{"compound": "Sr2MnWO6", "space_group": "P21/c", "system": "+1.6% biaxial strain in the (100) plane", "method": "hybrid DFT (HSE06)", "remark": "not the ground state", "volume per atom [Å³ per atom]": 13.2, "measured": "unstrained Sr2MnWO6 (P21/c): volume 12.92 Å³/atom (diffraction)"}